Simulation summary

Formula	Space group	Case	Functional	Remark	Result	observed
Co1 Ni5 V1	Cm	-	r2SCAN meta-GGA	the magnetic order is undecided	largest local moment 2.00 μB; spontaneous magnetization 0.59 T; spin polarization ratio at the Fermi energy (absolute value) 22 %; energy change from FM to the most stable non-FM ordering 5 meV per magnetic atom	-
matlockite-type terbium oxide chloride	-	-	GGA-PBE	-	atomic volume 17.4 Å^3/atom	-
Co1 Cs3 I1 O3	P21/m	-	r2SCAN+U+rVV10	-	atomic volume 30.5 Å^3/atom	-
KRuF6 (potassium hexafluororuthenate(V))	R-3	-	r2SCAN meta-GGA	-	largest local moment 1.62 μB; spontaneous magnetization 0.00 T; energy change from FM to the most stable non-FM ordering -2 meV per magnetic atom	-
Ag5 Li7 Se6	P1	-	r2SCAN meta-GGA	-	density ρ 5.04 g/cc; formation energy ΔEcp relative to the most competing phases 9 meV per atom; cohesive energy Ec 3.13 eV/atom	-
Ge4 N6 Sr1	Cm	-	r2SCAN meta-GGA	-	density ρ 5.11 g/cc; formation energy ΔEcp relative to the most competing phases 19 meV per atom; cohesive energy Ec 4.54 eV/atom	-
Heusler YCu2In	Fm-3m	-	GGA-PBEsol	-	DOS within ~0.2 eV of EF 0.342 states/eV per atom; mean carrier speed at the Fermi energy 6.759 10⁵ m/s; modulus of rigidity (Hill average) 42.88 GPa; aggregate Young's modulus Y (VRH) 112.2 GPa; C11 142.1 GPa; C12 74.93 GPa	-
Ba1 In1 Sn4	P6/mmm	-	r2SCAN meta-GGA	-	net spin moment 0.00 Bohr magnetons per atom	-
RaPdF4	P42/mmc	-	HSE06 hybrid DFT	-	calculated band gap Eg 2.97 eV	-
Ta2O5 (tantalum(V) oxide)	Cmmm	-	SevenNet-l3i5+D3(BJ) (machine-learned potential)	-	ΔEf -2.82 eV/atom	Ta2O5 (phase not stated): formation enthalpy = -2050 kJ/mol (298 K)
CaNiGa2	Cmcm	-	GGA-PBEsol	-	atomic volume 17.5 Å^3/atom	volume = 18.29 Å³/atom (293 K, diffraction)
Na2ZrWN4	I-4	gap: HSE06, wavelength: 589, thickness: 500	an independent-particle absorption spectrum (r2SCAN, shifted to HSE06's gap)	-	calculated offset of the absorption edge above Eg 0.12 eV; polarization-dependent absorption edge shift 0.00 eV; absorption coefficient at 589 nm 0.00 per μm; theoretical maximum solar cell efficiency for a film 500 nm thick 0.3 %; real refractive index (589 nm) 2.42; Δn at 589 nm 0.119	-
B1 In1 P2	R3m	-	PET-OMAD-S (machine-learned potential)	-	bulk modulus B 88 GPa	-
Au2 Cs1 Li2	I4/mmm	-	GGA-PBE	-	net spin moment 0.00 Bohr magnetons per atom	-
antifluorite dilithium sulfide	Fm-3m	at 6 gigapascals	AM05	-	calculated minimum direct band gap 4.924 eV	-
As1 Ga3 In4 P6	Cm	-	r2SCAN+D3(BJ)	-	conduction-band effective mass 0.09 m_0	-
Be1 Cs2 O4 Ti1	Pnma	-	HSE06 hybrid DFT	-	calculated band gap Eg 5.72 eV	-
LiFeW3Cl12	P312	-	r2SCAN+U+rVV10	-	density ρ 4.50 g/cc; formation energy ΔEcp relative to the most competing phases 34 meV per atom	-
Co1 Cr2 N3	P3m1	-	r2SCAN meta-GGA	-	density ρ 6.67 g/cc; formation energy ΔEcp relative to the most competing phases 189 meV per atom; cohesive energy Ec 4.73 eV/atom; Fermi-level density of states 0.07 per eV per atom	-
As1 B1 Mo2	P-6m2	-	PET-OMAD-S (machine-learned potential)	without LO-TO splitting	highest Γ-point phonon frequency 602 1/cm	-
F6 Rh1 Tl1	R-3	-	HSE06 hybrid DFT	-	calculated lowest direct bandgap 2.94 eV	-
Ba5 I4 Te3	C2/m	-	r2SCAN meta-GGA	-	calculated band gap Eg 2.72 eV	-
C6 F6 Na4 O12 Sn4	P-1	-	r2SCAN meta-GGA	-	calculated band gap Eg 2.56 eV	-
Ba2CaWO6 (barium calcium tungsten oxide)	Fm-3m	-	r2SCAN+U	-	net spin moment 0.00 Bohr magnetons per atom	-
C1 Ge2 Tb2 W2	C2/m	-	GGA-PBEsol	4f levels left out	calculated band gap Eg 0.00 eV	-
W3NiB3	Cmcm	-	r2SCAN+rVV10	-	current spin polarisation (positive for majority spin) 0.0 %; root-mean-square Fermi speed ⟨v_F²⟩^(1/2) 5.00 10⁵ m/s; minimum plasma energy ħω_p over all directions 3.88 eV; product of bulk resistivity and electron mean free path 14.8 10⁻¹⁶ Ω m²; best-axis resistivity scaling figure of merit ρ0 × λ 13.3 10⁻¹⁶ Ω m²; resistivity scaling figure of merit ρ0 × λ (worst axis) 16.1 10⁻¹⁶ Ω m²	-
Ge1 Hf2 O8 Si1	I-4	+2.4% (110) biaxial strain, out-of-plane dimension fixed	GGA-PBEsol	doubtful	harmonic mean of the directional hole effective masses 1.465 m_0; E_strain 17.41 meV per atom	-
B3 Rh1 S3	Cm	-	r2SCAN meta-GGA	-	bulk modulus B 154 GPa	-
Li2 Mn1 Se2	Pmma	double counting: following, kelvin: 600	PBEsol+DMFT at 600 K	-	magnetic-ion contribution to the states at the poorer edge of the DMFT gap (0 if there is no gap or a wide band sets it) 30 %	-
Cu1 Ni3 O4	I4/mmm	-	r2SCAN meta-GGA	-	ΔEf -1.00 eV/atom	-
Ru1 Tc1 V2	Fm-3m	-	GGA-PBEsol	-	ΔEf -0.31 eV/atom	-
BaPtF6	R-3	-	r2SCAN meta-GGA	-	density ρ 6.52 g/cc; formation energy ΔEcp relative to the most competing phases -207 meV per atom; cohesive energy Ec 4.30 eV/atom	-